| Crystal | Space group | System | Functional | Calculated band gap [eV] | experiment |
|---|---|---|---|---|---|
| Mo3ReS8 | P-6m2 | -3.6% biaxial strain in the (0001) plane | DFT (LDA) | 0.00 | - |
| KSbS2 | Fdd2 | - | HSE06+D3 | 2.44 | KSbS2 (C2/c): band gap 1.67 eV (polycrystal, 300 K, database entry flagged as not calculated) |
| tetragonal Li2BeF4 | I-42d | - | DFT-HSE06 | 10.39 | - |
| 3R-MoS2 | R3m | - | DFT-HSE06 | 1.42 | - |